DFT results

Calculations on a V2AlC(0001)/B4C(010) junction with r2SCAN+rVV10 (remark: this method failed a lab check: work of separation) yield a work of separation per unit area of 4.73 J/m^2. With HSE, we obtain for monoclinic Gd2MoO6 a calculated Eg (direct) of 3.41 eV and a calculated Eg^SOC of 3.39 eV. Experiment gives it a band gap of 3.28 eV (powder, absorption edge from reflection spectrum). With r2SCAN+rVV10, we obtain for a tetragonal MoO2(100)/Cu2CdSnS4(103) junction (remark: this method failed a lab check: work of separation) a work of separation per unit area of 0.730 J/m^2. With r2SCAN+rVV10, we obtain for C17H16O (space group P21) an E_above_hull of 230 meV per atom, a crystal binding energy relative to isolated atoms of 5.03 eV per atom and a density ρ of 1.35 g/cm³. With WC, we obtain for LuInNb2O8 (space group Cm) (remark: doubtful) a harmonic average of the effective mass of holes over crystal directions of 3.687 m_e. With r²SCAN, we obtain for the Ba-Au-In compound BaAu2In2 (space group I4/mmm) a CIELAB lightness L* of 84, a color coordinate a* of -2, a color parameter b* of 14 and a C* value in CIELAB color space of 14. Calculations on the Hf-Mn-Ga compound Hf2Mn3Ga (space group R-3m) (pressure: 20 GPa) with vdW-DF-cx yield a density of states within about 0.2 eV of the Fermi energy of 0.921 states/eV per atom. With r2SCAN+rVV10, we obtain for Mg3TeSe2 (space group Cc) (at 300 K) a κL along a of 10 W m-1 K-1, a κ_lat (b axis) of 8.7 W m-1 K-1 and a LTC along the c-axis of 10 W m-1 K-1. Calculations on the silver copper indium sulfide AgCuIn2S4 (space group P1) with MACE-MPA-0 (machine-learned potential) yield a cell volume per atom of 23.5 Å³/atom. With LDA, we obtain for K (space group Im-3m) (+1% biaxial strain in the (001) plane) a product of resistivity and electron mean free path in the ab plane of 19.25 10⁻¹⁶ Ω m², a c-axis resistivity–mean free path product of 19.23 10⁻¹⁶ Ω m², a strain energy Es of 0.348 meV per atom and a mean in-plane normal stress in the tension-positive convention of 0.103 GPa. With r²SCAN, we obtain for the Hf-Zr-Pt-Rh compound Hf2Zr4Pt3Rh3 (space group Pmmm) (1/1 SL) a formation energy of -1.08 eV per atom. Calculations on the strontium aluminum iodide Sr5AlI5 (space group C2/m) with r2SCAN+rVV10 yield a mean Bader charge on strontium atoms of 1.40 e, a mean Bader charge on aluminum atoms of -2.62 e and a mean Bader charge on iodine atoms of -0.87 e. With optPBE-vdW, we obtain for La4SeO3 (space group Pm-3m) a density of states within about 0.4 eV of the Fermi energy of 0.577 states/eV per atom, a modulus of rigidity (Hill average) of 52.52 GPa, an E_Hill of 133.6 GPa, a highest Γ-point phonon frequency of the simulation cell of 302.1 1/cm, an alloy formation enthalpy from the Fm-3m parent compounds LaSe and LaO of 334.6 meV per atom and a Poisson's ratio (Voigt–Reuss–Hill average) of 0.272. With vdW-DF-cx, we obtain for the Hf-Fe-Ga compound HfFeGa5 (space group P4/mmm) a formation energy of -0.36 eV per atom. With GGA-PBEsol, we obtain for Na2LiAg3C6 (space group R32) a harmonic average of the effective mass of holes over crystal directions of 1.589 m_e. With HSE, we obtain for the (010) face of lithium thallium chloride Li2TlCl3 (space group Immm) (10.2 Å slab) a calculated lowest direct bandgap of 5.095 eV. Calculations on Li6NI3 (space group I4/m) with r²SCAN yield a number of electrons in occupied 2p states per N atom of 5.1, an occupied N 2p band centre relative to the VBM of -0.21 eV, a number of electrons in occupied 5p states per I atom of 5.6 and an occupied I 5p band centre relative to the VBM of -2.76 eV. With r²SCAN, we obtain for the cerium silver protactinium oxide CeAgPa2O8 (space group F222) a principal component of the electric field gradient at the silver site of -9.48 ×10²¹ V/m² and an EFG asymmetry parameter η at the Ag site of 0.81. Calculations on the Sc-Ni-Ru compound ScNiRu (space group Imma) with r²SCAN yield a Ni–Ni nearest-neighbor distance of 2.45 Å, a Ru–Ru nearest-neighbor distance of 2.48 Å and a distance between the nearest scandium and ruthenium atoms of 2.90 Å. Calculations on Dy2SbSe (space group Pmmn) with r²SCAN yield a formation energy of -1.71 eV per atom. With r2SCAN+U, we obtain for ZnFe2AsO4 (space group C2/c) an avg. Bader vol. (Zn) of 10.5 Å^3, an avg. Bader vol. (Fe) of 9.6 Å^3, an avg. Bader vol. (As) of 14.5 Å^3 and an avg. Bader vol. (O) of 11.7 Å^3. Calculations on a Hf-on-Nb substitution in ordered Ta0.5Nb0.5 (space group Fd-3m) (1-in-16 replacement) with SOGGA yield a density of states within about 0.4 eV of the Fermi energy of 1.368 states/eV per atom. Calculations on Li2InSbI6 (space group R-3) with r2SCAN+rVV10 yield a principal component of the electric field gradient at the lithium site of 0.00 ×10²¹ V/m², a principal component of the electric field gradient at the indium site of -2.25 ×10²¹ V/m², an EFG asymmetry parameter η at the In site of 0.00, an In quadrupolar coupling magnitude of 41.9 MHz, a highest NQR transition frequency for In of 6.99 MHz and a principal component of the electric field gradient at the antimony site of 1.05 ×10²¹ V/m². With r²SCAN, we obtain for the lanthanum rhodium platinum silicide La2RhPt3Si4 (space group P-4m2) an absolute value of the spin moment μS at the Rh site (SOC included) of 0.18 μ_B and a net μ_spin (SOC) of 0.28 μB per formula unit. Calculations on free carriers (electrons) in elpasolite Rb2NaYF6 with r2SCAN+SOC yield a maximum PF/τ at room temperature of 3.0 ×10¹⁰ W/(m K² s), a maximum PF/τ at 600 K of 8.4 ×10¹⁰ W/(m K² s) and a maximum PF/τ at 900 K of 15 ×10¹⁰ W/(m K² s). Calculations on Ac3Pt4Si2 (space group C2/m) with r²SCAN yield a CIELAB lightness L* of 78, a color coordinate a* of 1, a color parameter b* of 11 and a C* value in CIELAB color space of 11. Calculations on the Sr-Rh-Zn compound SrRhZn11 (space group C2/m) with r²SCAN yield a small-sphere absorption in water over the 400–700 nm range of 14 μm²/μm³ and a small-sphere absorption in water over the 700–1350 nm range of 3.2 μm²/μm³. With RPBE, we obtain for the (11-20) face of iron cobalt germanide Fe2Co3Ge (space group P-3m1) a work function Φ of 4.59 eV. With r2SCAN+SOC, we obtain for free carriers (electrons) in ordered Sn0.5Ge0.5O2 (space group I41md) a maximum PF/τ at room temperature of 2.0 ×10¹⁰ W/(m K² s), a maximum PF/τ at 600 K of 5.5 ×10¹⁰ W/(m K² s) and a maximum PF/τ at 900 K of 10 ×10¹⁰ W/(m K² s). With a study of an altermagnet's splitting in HSE06 (with r2SCAN's k-mesh correction), we obtain for the gold scandium chromium sulfide Au2ScCrS4 (space group C2/c) (remark: from a coarse k-mesh) a HSE06-calculated average altermagnetic (AM) splitting of opposite-spin bands of 0.027 eV. With MACE-MPA-0 (machine-learned potential), we obtain for the copper cobalt phosphide CuCoP (space group F-43m) a lowest ω_opt(Γ) (< 0 if imaginary) of 191.4 1/cm. With r²SCAN, we obtain for the Ti-Fe-Cu-In compound TiFeCuIn (space group F-43m) (remark: not the ground state; doubtful) a lowest ω_opt(Γ) (< 0 if imaginary) of 154.2 1/cm.